How well do first-principles methods describe NdFeO3 (Pnma)?

Formation energy: calculated: DFT-PBEsol -2.423 eV/atom; B3LYP -2.774 eV/atom; PBE0 -2.714 eV/atom; revPBE -2.201 eV/atom; revTPSS -2.42 eV/atom; LAK -2.822 eV/atom; DFT-PBE -2.352 eV/atom; optB88-vdW -2.638 eV/atom; DFT (r2SCAN) -2.763 eV/atom; PBE+D3 -2.41 eV/atom; r2SCAN+rVV10 -2.81 eV/atom; hybrid DFT (HSE06) -2.691 eV/atom; DFT (LDA) -2.646 eV/atom; vdW-DF2 -2.675 eV/atom | experiment: -1358 kJ/mol, or -2.814 eV/atom (formation enthalpy, 298.15 K, solid-state electrochemical cells and DSC)
Band gap: calculated: r2SCAN+U, with Nd³⁺ and U = 5 eV 2.68 eV | experiment: 2.06 eV (optical gap, orthorhombic)
Density: calculated: r2SCANh 6.97 g/cm³; hybrid DFT (HSE06) 6.95 g/cm³; r2SCAN+U 6.9 g/cm³; DFT (r2SCAN) 6.94 g/cm³; r2SCAN+U+rVV10 6.96 g/cm³ | experiment: 6.96 g/cm³ (single crystal, X-ray density, X-ray diffraction); 6.97 g/cm³ (orthorhombic perovskite, X-ray density); 7.007 g/cm³ (perovskite, from unit-cell volume)
Volume: calculated: r2SCAN+D4 11.79 Å³/atom; DFT-PBE 12.11 Å³/atom; vdW-DF2 12.81 Å³/atom; PBE0 11.85 Å³/atom; RPBE 12.49 Å³/atom; DFT (LDA) 10.55 Å³/atom; DFT-PBEsol 11.62 Å³/atom; hybrid DFT (HSE06) 11.85 Å³/atom; DFT (r2SCAN) 11.85 Å³/atom; PBE+D3 11.91 Å³/atom; vdW-DF3-opt2 11.81 Å³/atom; rVV10 12.26 Å³/atom; optB86b-vdW 11.85 Å³/atom; LAK 12.2 Å³/atom | experiment: 11.82 Å³/atom (293 K, diffraction)
Highest zone-center phonon (calculated without LO-TO splitting): calculated: DFT (r2SCAN) 636 cm⁻¹; r2SCAN+U 659 cm⁻¹ | experiment: 647.5 cm⁻¹ (single crystal, 300 K, polarized Raman)
Electronic dielectric constant: calculated: r2SCAN+U shifted to the HSE06 gap 4.9; HSE06, on the structure from r2SCAN+U 5.13; r2SCAN+U and HSE06 5.13; hybrid DFT (HSE06) 5.13; HSE06, on the structure from r2SCAN 5.14 | experiment: 5.53 (orthorhombic perovskite, single crystal, along b, 300 K, IR reflectivity above phonon frequencies)